Measured properties

K2FeH2Cl5O (Pnma, Z = 4, 15 K, diffraction) by measurement -> volume of the conventional unit cell 907.3 Å³
BN (wurtzite, P63mc, 4 atoms per cell) by measurement -> volume of the conventional unit cell 23.73 Å³
Ba2YCu3O7 (Pmmm, 13 atoms per cell, diffraction) by measurement -> volume of the conventional unit cell 172.7 Å³
NpH8C4Cl2O3 (C2/c, Z = 4, 100 K, diffraction) by measurement -> volume of the conventional unit cell 905.5 Å³
Cd3P2 (Zn3P2 type, P42/nmc, 40 atoms per cell) by measurement -> volume of the conventional unit cell 943.9 Å³
Na2PH11O8 (Pmn21, Z = 2, diffraction) by measurement -> volume of the conventional unit cell 427.8 Å³
Gd(MnGe)2 (I4/mmm, Z = 2, polycrystal, 295 K, powder X-ray diffraction) by measurement -> volume of the conventional unit cell 176.4 Å³
AgAlTe2 (I-42d, Z = 4, experiment) by measurement -> volume of the conventional unit cell 468 Å³
C5H4NO (C2/c, 88 atoms per cell, 294 K, diffraction) by measurement -> volume of the conventional unit cell 818.7 Å³
BaRuO3 (R-3m, hexagonal axes, 45 atoms per cell, synchrotron X-ray powder diffraction) by measurement -> volume of the conventional unit cell 617.5 Å³
CaS (Fm-3m, Z = 4, powder, X-ray diffraction) by measurement -> volume of the conventional unit cell 184.2 Å³
KTcO4 (I41/a, Z = 4) by measurement -> volume of the conventional unit cell 411.7 Å³
Mn3TeO6 (rhombohedral, R-3, hexagonal axes, 60 atoms per cell, ceramic, hexagonal setting, diffraction) by measurement -> volume of the conventional unit cell 726.8 Å³
YbMn4Al8 (CeMn4Al8 type, I4/mmm, Z = 2) by measurement -> volume of the conventional unit cell 395.4 Å³
H7C2BrN (P21/c, Z = 4, 293 K, diffraction) by measurement -> volume of the conventional unit cell 451.6 Å³
Gd2Pd2Pb (P4/mbm, Z = 2, diffraction) by measurement -> volume of the conventional unit cell 225.4 Å³
K2H2RuO5 (P212121, 40 atoms per cell, diffraction) by measurement -> volume of the conventional unit cell 571.1 Å³
TbB6 (cubic, Pm-3m, 7 atoms per cell) by measurement -> volume of the conventional unit cell 69.43 Å³
U (γ, bcc, Im-3m, 2 atoms per cell, above 776 C) by measurement -> volume of the conventional unit cell 43.76 Å³
Zr (hcp, P63/mmc, 2 atoms per cell, 298 K) by measurement -> volume of the conventional unit cell 45.97 Å³
CaZnSn (P63mc, 6 atoms per cell) by measurement -> volume of the conventional unit cell 141.3 Å³
Eu10(PO4)6Cl2 (apatite, P63/m, Z = 1) by measurement -> volume of the conventional unit cell 605.8 Å³
Sm2Si5Ru3 (P4/mnc, Z = 4, diffraction) by measurement -> volume of the conventional unit cell 657.8 Å³
ThSiAu (P-6m2, Z = 1, diffraction) by measurement -> volume of the conventional unit cell 65.44 Å³